* CsGdZnTe3 (Cmcm, No. 63): r2SCAN+rVV10 max. phonon frequency 194 cm⁻¹, highest zone-center longitudinal optical phonon frequency 193 cm⁻¹, centroid of the phonon DOS 95 cm⁻¹, Θ_D from the first moment of the phonon DOS 182 K, largest gap in the vibrational density of states (VDOS) 0 cm⁻¹, zero-point vibrational energy 17.7 meV/atom
* Ag2GaAlSe4 (I-4, No. 82): r2SCAN + SOC intrinsic S at T = 900 K (DOS scattering model) -704 μV/K
* Sr2TeSe (P4/mmm, No. 123): r2SCAN theoretical minimum direct band gap 1.281 eV
* GdIr2 (Fd-3m, No. 227): optB86b-vdW formation energy per atom -0.80 eV atom⁻¹ [measured: formation enthalpy -210 kJ/mol (powder, direct synthesis calorimetry)]
* MgZnO2 (R3m), +1% biaxial strain in the (0001) plane: PET-MAD-S 1.6 (machine-learned potential) lattice thermal conductivity at 300 K, averaged over x, y and z 40.69 W/mK, phonon thermal conductivity perpendicular to the c-axis at 300 K 46.38 W/mK, lattice thermal conductivity κ_L along c at 300 K 29.30 W/mK, directionally averaged lattice thermal conductivity at 300 K without isotope scattering 44.11 W/mK
* LaOs2/Si (001) interface: r2SCAN areal energy density of the interface -0.44 J m-2
* La2Rh4Ga3Sn (P-4m2, No. 115): r2SCAN Drude plasma energy ħΩ_p 3.69 eV, root-mean-square Fermi velocity 4.43 ×10⁵ m/s, figure of merit ρ_0λ 17.5 ×10⁻¹⁶ Ω m², ω_p,min 2.54 eV, ħω_p (max) 4.15 eV, figure of merit ρλ along the optimal transport axis 13.8 ×10⁻¹⁶ Ω m²
* CaGa2Ge2 (P-3m1): r2SCAN calcium electric field gradient (V_zz) 0.44 ×10²¹ V/m², electric field gradient asymmetry η at the calcium nucleus 0.00, magnitude of C_Q(Ca) 0.438 MHz, highest-frequency Ca NQR line 0.094 MHz, gallium electric field gradient (V_zz) 3.19 ×10²¹ V/m², electric field gradient asymmetry η at the gallium nucleus 0.00
* MgRuSn (Pmmm, No. 47): HSE06 formation energy per atom -0.23 eV atom⁻¹
* FeB2 (Pmmn, No. 59): PBEsol lowest optical-branch frequency at the BZ center (negative for an imaginary mode) 205.0 cm⁻¹
* Ni2In (Pnma, No. 62), +1% strain applied along the [001] axis: r2SCAN average volume per atom 13.6 Å³ per atom [measured: unstrained Ni2In (P63/mmc): volume 12.97 Å³/atom (diffraction)]
* spinel CdIn2S4: r2SCAN formation energy per atom -0.81 eV atom⁻¹